Simulation summary

r²SCAN predicts that Ba₂MoO₅ (Pna2₁, #33) has a mean linear CTE at room temperature of 15.6 ppm/°C, a Gruneisen constant at room temperature of 1.31, a thermal pressure coefficient γV at room temperature of 2.8 MPa/K, a relative volume increase due to zero-point motion of 0.50 % of volume, an average atomic volume at room temperature of 15.72 Å³/atom and a mass density at room temperature of 5.95 g cm⁻³.
r²SCAN gives CaBe₂N₂ (I4/mcm, #140) a mean linear CTE at room temperature of 10.6 ppm/°C, a fully quasi-harmonic thermal expansion coefficient at room temperature of 11.3 ppm/°C, a Gruneisen constant at room temperature of 1.27, a thermal pressure coefficient γV at room temperature of 3.1 MPa/K, a relative volume increase due to zero-point motion of 1.12 % of volume and an average atomic volume at room temperature of 10.66 Å³/atom. As measured, CaBe2N2 (I4/mcm) has a volume of 10.64 Å³/atom (diffraction).
r²SCAN gives monoclinic gadolinium oxyorthosilicate a mean linear CTE at room temperature of 8.5 ppm/°C, a mean CLTE, 300 K to 1000 K of 9.5 ppm/°C, a fully quasi-harmonic thermal expansion coefficient at room temperature of 9.1 ppm/°C, a Gruneisen constant at room temperature of 1.40, a thermal pressure coefficient γV at room temperature of 3.3 MPa/K and a relative volume increase due to zero-point motion of 0.62 % of volume.
r2SCAN+U predicts that delafossite platinum cobaltate has a mean linear CTE at room temperature of 5.4 ppm/°C, a mean CLTE, 300 K to 1000 K of 6.8 ppm/°C, a fully quasi-harmonic thermal expansion coefficient at room temperature of 5.6 ppm/°C, a Gruneisen constant at room temperature of 1.43, a thermal pressure coefficient γV at room temperature of 4.0 MPa/K and a relative volume increase due to zero-point motion of 0.65 % of volume.
r2SCAN+rVV10 predicts that W3MoSe8 (P-6m2) has a mean linear CTE at room temperature of 7.7 ppm/°C, a mean CLTE, 300 K to 1000 K of 8.0 ppm/°C, a fully quasi-harmonic thermal expansion coefficient at room temperature of 8.1 ppm/°C, a Gruneisen constant at room temperature of 0.48, a thermal pressure coefficient γV at room temperature of 0.88 MPa/K and a relative volume increase due to zero-point motion of 0.27 % of volume.